DFT results

Zn2PN3 in Cmc21 was studied in DFT (PBE), where its unit cell dimension a equals 9.409 Å, its lattice parameter b equals 5.499 Å and its length of lattice vector c equals 4.987 Å. Experiment gives it a = 9.378, b = 5.477, c = 4.924 Å (powder X-ray diffraction, on the paper's own axes).
Within r2SCAN meta-GGA, CuAu-I In0.5Al0.5As is found to have an incompressibility of 66 GPa.
La on Si's site in 4H-SiC in P63mc (site 2a at 0 0 0, in the growth that favours it most) was studied in r2SCAN with HSE06 band edges, where its defect formation energy at the valence band maximum (q = +3) equals 5.33 eV, its defect formation energy at the valence band maximum (q = +2) equals 5.17 eV, its defect formation energy at the valence band maximum (q = +1) equals 5.51 eV, its defect formation energy at the valence band maximum (q = 0) equals 6.27 eV and its defect formation energy at the valence band maximum (q = -1) equals 7.58 eV.
Co3Si in P63/mmc, #194 (+3% uniaxial strain along [1-100], other dimensions held) was studied in HSE06 hybrid DFT, where its calculated VBM–CBM gap equals 0.0 eV. Experiment gives unstrained Co3Si (phase not stated) a band gap of 0 eV (metallic, no gap).
Within r2SCAN+rVV10, the Fm-3m CaF2(111)/Cmc21 Cs2S3(110) interface is found to have a work of separation (WoS) of 0.275 J/m², a shortest interatomic distance across the interface of 2.82 Å and an interface dipole Δ of 0.367 eV.
MnAgRbCl4 in P21/m, #11 was studied in r2SCAN+U+rVV10, where its splitting between the top valence band and the next same-spin band equals 0.15 eV.
Within r2SCAN+rVV10, AgBa8As5 in I-4, #82 is found to have an E_above_hull of 0.0 meV atom⁻¹, an atomization energy per atom of 3.83 eV per atom and a density of 5.32 g/cm^3.
Ni5Se8 in F-43m, #216 was studied in r2SCAN meta-GGA, where its real dielectric function ε1(633 nm) equals -3.1 and its ε2 at 633 nm equals 17.
Within HSE06 hybrid DFT, the lithium–arsenic complex (Li_Ga–As_N) in GaN (remark: As_N–Li_Ga(+4) can rearrange into a lower defect; As_N–Li_Ga(+4) may not be converged; As_N–Li_Ga can rearrange into a lower defect; a lower state of As_N–Li_Ga(+4) may be missing; shallow levels aren't counted) is found to have a most positive stable charge state of 4 e.
AgLaBaS2Se in Cmcm, #63 was studied in PET-MAD-S 1.6 (machine-learned potential), where its volume per atom equals 28 Å³ per atom.
K2TeCl5 in Cmcm was studied in r2SCAN+rVV10, where its CIE 1976 lightness equals 64, its colour parameter a* equals -7, its b* (CIELAB color) equals 40 and its chroma in the CIE L*a*b* colour space equals 40.
Within DFT (PBEsol), Ga2BP3 in Cmc21, #36 (+1.5% uniaxial strain along [010]) (remark: doubtful) is found to have a direction-averaged optical dielectric constant of 11.03 and a direction-averaged n(0) of 3.321.
Within r2SCAN meta-GGA, Sn12GaCa3 in P4/mmm, #123 is found to have an E_f of -0.2 eV per atom.
Within r2SCAN meta-GGA, Tm2O2CN2 in P-3m1, #164 is found to have an average Bader charge of Tm of 2.18 e, an average Bader charge of C of 1.77 e, an average Bader charge of O of -1.41 e and an average Bader charge of N of -1.66 e.
Within HSE06+SOC, n-type conduction in WYN3 in P21/m, #11 is found to have a S at carrier concentration 1e+18 cm⁻³ and T = 300 K of -440 uV/K, a S at carrier concentration 1e+19 cm⁻³ and T = 300 K of -247 uV/K, a S at carrier concentration 1e+20 cm⁻³ and T = 300 K of -88 uV/K and a S at carrier concentration 1e+21 cm⁻³ and T = 300 K of -20 uV/K.
PdNa2H6 in Fm-3m, #225 was studied in r2SCAN meta-GGA, where its volume per atom equals 11 Å³ per atom.
Within r2SCAN meta-GGA, SnLi2F6 in P42/mnm, #136 (remark: without LO-TO splitting) is found to have an ω_max(Γ) of 616 1/cm.
C4H6Cl2N2OV in P-1, #2 was studied in r2SCAN+rVV10, where its G equals 7.7 GPa, its Young's modulus E equals 18.9 GPa, its Poisson's coefficient ν equals 0.22, its density equals 1.81 g/cm^3, its B equals 10.1 GPa and its universal anisotropic index equals 4.2.
anti-bixbyite Mg3P2(111) surface (top layer 3 Mg, then 3 Mg and 3 Mg) was studied in r2SCAN meta-GGA, where its surface energy γ equals 0.7 J/m².
Ag3LaBa2O6 in P4/mmm, #123 was studied in r2SCAN meta-GGA, where its N_4d(EF) of Ag in states/(eV·Ag atom) equals 0.19, its N_5d(EF) of Ba in states/(eV·Ba atom) equals 0.002, its N_5d(EF) of La in states/(eV·La atom) equals 0.016, its N_4f(EF) of La in states/(eV·La atom) equals 0.007 and its N_2p(EF) of O in states/(eV·O atom) equals 0.11.
Within r2SCAN+D3(BJ), TiOCl in Pmmn (remark: doubtful: the average over energy may be far from the value at the Fermi level itself, and can even change the other way) is found to have a DOS within ~0.2 eV of EF of 0.515 states/eV per atom.
Within r2SCAN+SOC, BaTlPS4 in P21/m, #11 is found to have a SOC-corrected r2SCAN band gap of 2.32 eV.
The (110) face of kononovite (NaMgSO4F) (top layer O, then NaSO) was studied in r2SCAN meta-GGA, where its filled surface-state position with respect to the VB maximum equals 1.05 eV, its empty surface state depth below EC equals 0.14 eV and its directionally averaged tensile surface stress equals 0.9 N/m.
Within r2SCAN meta-GGA, AgNiSr2As2 in P-6m2, #187 is found to have a reflectance at a wavelength of 450 nm of 36 %, a reflectance at a wavelength of 550 nm of 32 %, a reflectance at a wavelength of 633 nm of 31 % and a reflectance at a wavelength of 650 nm of 30 %.